1. Sr$_3$GeO (Pnma): r²SCAN volume 25.8 Å³/atom [measured: volume = 25.73 Å³/atom (diffraction)]